DFT results

r2SCAN+U gives CoCrWO6 (P4_2nm) (temp. 600 K) a lattice thermal conductivity within one 100 nm grain (a) of 6.7 W/(m K), a lattice thermal conductivity within one 100 nm grain (b) of 6.7 W/(m K) and a lattice thermal conductivity within one 100 nm grain (c) of 6.3 W/(m K).
r2SCAN+D4 gives Ag7Zn3 (C2/m) (-1% biaxial strain in the (001) plane) a density of states within about 0.2 eV of the Fermi level of 0.232 states/eV per atom, an energy relative to the unstrained cell of 0.925 meV/atom and a mean in-plane stress, positive in tension of -1.126 GPa.
DFT (r2SCAN) predicts that MnNiRh6 (P4/mmm) has an electrons per atom (filled shells, Mn 3d) of 5.5, a band centre from the Fermi level (filled shells, Mn 3d) of -3.02 eV, an electrons per atom (filled shells, Ni 3d) of 8.7, a band centre from the Fermi level (filled shells, Ni 3d) of -2.29 eV, an electrons per atom (filled shells, Rh 4d) of 8.2 and a band centre from the Fermi level (filled shells, Rh 4d) of -2.95 eV.
the RPA on formation and cohesion (on r2SCAN's orbitals) gives Ti4Ge3 (I-43d) (remark: from hcp Ti) a formation energy by the RPA of -0.63 eV per atom.
r2SCAN+rVV10 predicts that Ta3PoI7 (P3m1) has a field gradient Vzz (Ta) of -17.1 ×10²¹ V/m², a field gradient's asymmetry (Ta) of 0.13, a quadrupole coupling size (Ta) of 1307 MHz, a highest NQR line (Ta) of 280 MHz, a field gradient Vzz (Po) of 8.86 ×10²¹ V/m² and a field gradient's asymmetry (Po) of 0.00.
DFT (r2SCAN) gives the rock-salt ZrN (001) surface (Fm-3m) (11.4 Å slab) a surface energy of 1.56 J/m².
r2SCAN+U gives BaLaBiFeO6 (Cm) a volume of 14.3 Å³ per atom.
HSE06+SOC gives holes in ordered Ba0.5Sr0.5BiO3 (P2_1) a highest power factor over relaxation time (300 K) of 19 ×10¹⁰ W/(m K² s), a highest power factor over relaxation time (600 K) of 45 ×10¹⁰ W/(m K² s) and a highest power factor over relaxation time (900 K) of 62 ×10¹⁰ W/(m K² s).
DFT (r2SCAN) predicts that delta′-NbN (-1.5% axial strain in the [11-20] direction) has a volume of 10.6 Å³ per atom. Experiment gives unstrained NbN (P63/mmc) a volume of 10.55 Å³/atom (diffraction).
hybrid DFT (HSE06) gives NaAlSe2 (I-42d) a theoretical least direct gap of 3.68 eV and a theoretical band gap with spin-orbit coupling of 3.62 eV.
r2SCAN+rVV10 with HSE06 band edges predicts that the ε-GaSe(0001)/monoclinic AlNbO4(20-1) interface has a valence offset (film less substrate) of 1.51 eV and a conduction offset (film less substrate) of -1.82 eV.
r2SCAN+U gives InNpCl5 (C2/c) an other spins edge below the valence band top of 0.11 eV and an other spins edge above the conduction band bottom of 0.84 eV.
r2SCAN+SOC gives holes in high-temperature clinoenstatite (MgSiO3) (C2/c) a highest power factor over relaxation time (300 K) of 7.1 ×10¹⁰ W/(m K² s), a highest power factor over relaxation time (600 K) of 10 ×10¹⁰ W/(m K² s) and a highest power factor over relaxation time (900 K) of 11 ×10¹⁰ W/(m K² s).
r2SCAN+SOC gives holes in Li2CN2 (I4/mmm) a Seebeck coefficient at 300 K (doping 1e+18 per cm³) of 624 μV/K, a Seebeck coefficient at 300 K (doping 1e+19 per cm³) of 427 μV/K, a Seebeck coefficient at 300 K (doping 1e+20 per cm³) of 235 μV/K and a Seebeck coefficient at 300 K (doping 1e+21 per cm³) of 81 μV/K.
DFT (PBEsol) predicts that B3AlP2Sb2 (P3m1) has a lowest optical phonon at the zone centre (negative if imaginary) of 73.57 cm⁻¹.
r2SCAN+U+rVV10 predicts that Tl2AgMnCl5 (Cmc21) has an energy above hull of 32 meV/atom, a density of 5.42 g/cm³ and a formation energy with spin-orbit coupling of -1.147 eV/atom.
DFT (r2SCAN) predicts that Cs4Zn2PbSn (Amm2) has a nearest neighbours (Zn–Sn) of 2.58 Å, a nearest neighbours (Zn–Pb) of 2.64 Å and a nearest neighbours (Cs–Zn) of 3.85 Å.
r2SCAN+SOC gives electrons in Ba2AgBi (Fm-3m) (remark: The undoped crystal's own electrons and holes change the coefficient by 10 μV/K or more up to 10¹⁸ per cm³ at 300 K, up to 10¹⁹ at 600 K and up to 10²⁰ at 900 K, and the second set's often at heavier doping and lower temperature too. Those values hang on the gap, and on giving electrons and holes the same relaxation time. r2SCAN usually makes a gap too narrow. HSE06 gives these bands a gap of 0.23 eV) a Seebeck coefficient at 900 K (doping 1e+18 per cm³) of -17 μV/K, a Seebeck coefficient at 900 K (doping 1e+19 per cm³) of -51 μV/K, a Seebeck coefficient at 900 K (doping 1e+20 per cm³) of -179 μV/K and a Seebeck coefficient at 900 K (doping 1e+21 per cm³) of -77 μV/K.
hybrid DFT (HSE06) predicts that CaLiSn (I4/mmm) has an elastic constant C33 of 74.30 GPa, an elastic constant C44 of 17.59 GPa, a Poisson's ratio (Hill average) of 0.237, a longitudinal speed of sound in a polycrystal of 4.209 km/s, a transverse speed of sound in a polycrystal of 2.471 km/s and an elastic Debye temperature of 274.8 K.
DFT (r2SCAN) gives Ce2PS (I4_1/amd) a field gradient Vzz (P) of -0.53 ×10²¹ V/m², a field gradient's asymmetry (P) of 0.00, a field gradient Vzz (S) of 0.43 ×10²¹ V/m², a field gradient's asymmetry (S) of 0.00, a quadrupole coupling size (S) of 0.716 MHz and a highest NQR line (S) of 0.358 MHz.
DFT (r2SCAN) gives Sc4Hf3NbN8 (R-3m) an interband ε2 (0.5 eV) of 26, an interband ε2 (0.75 eV) of 41, an interband ε2 (1 eV) of 31, an interband ε2 (1.25 eV) of 13, an interband ε2 (1.5 eV) of 6.4 and an interband ε2 (2 eV) of 2.0.
DFT (r2SCAN) gives the antiperovskite Ti3AlN (110) surface (2 Ti termination above TiAlN) a work function of 3.38 eV.
DFT (r2SCAN) predicts that Zr3CoAl3Sn2 (P-62m) has a nearest neighbours (Co–Al) of 2.54 Å, a nearest neighbours (Zr–Co) of 2.59 Å and a nearest neighbours (Al–Sn) of 2.81 Å.
DFT (r2SCAN) gives SrMg7Zn5 (Imm2) a colour CIELAB (L*) of 91, a colour CIELAB (a*) of 0.00, a colour CIELAB (b*) of 1 and a colour CIELAB (C*) of 1.
r2SCAN and r2SCAN+rVV10 predicts that MgCl2·H2O (Pnma) has an electronic permittivity of 2.57, an ionic permittivity of 3.20, a refractive index of 1.60, a birefringence of 0.028, a reflectance below the gap of 0.054 and an electronic polarisability of 7.35 Å³ per formula unit.
r2SCAN+D3(BJ) predicts that Ti3Sn2S5Se5 (P3m1) (lattice parameters set to Hf3Sn2S5Se5 values) has a lowest optical phonon at the zone centre (negative if imaginary) of -66.51 cm⁻¹.
Boltzmann equation in r2SCAN gives ZrWRe2N6 (C2) (temperature: 300) a mean width of the phonons, as a share of their frequency, at 300 K by the Boltzmann equation in r2SCAN of 0.26 % and a share of the lattice thermal conductivity that is tunnelling between modes at 300 K by the Boltzmann equation in r2SCAN of 0.17 %.
DFT (r2SCAN) predicts that CsRb2OsO4 (I-4m2) has a theoretical least direct gap of 0.41 eV and a theoretical band gap with spin-orbit coupling of 0.42 eV.
r2SCAN shifted to the HSE06 gap gives K2LiGaF6 (Fm-3m) a refractive index at long wavelengths of 1.44, an electronic permittivity of 2.07, a refractive index at 589 nm of 1.45, a Abbe number of 120, an onset of direct absorption at 1 per μm of 9.40 eV and a theoretical onset above band gap of 0.37 eV.
r2SCAN+SOC gives electrons in Sr3Ga3TaSi2O14 (P321) a highest power factor over relaxation time (with a coefficient of at least 100 microvolt per K, 300 K) of 3.8 ×10¹⁰ W/(m K² s).
DFT (r2SCAN) predicts that Mg2Pd5Au (Pbam) has a mean Bader basin volume (Mg) of 5.4 Å³, a mean Bader basin volume (Pd) of 18.5 Å³ and a mean Bader basin volume (Au) of 20.7 Å³.
r2SCAN+rVV10 predicts that SrAs (Immm) has an energy of formation of -1.21 eV per atom.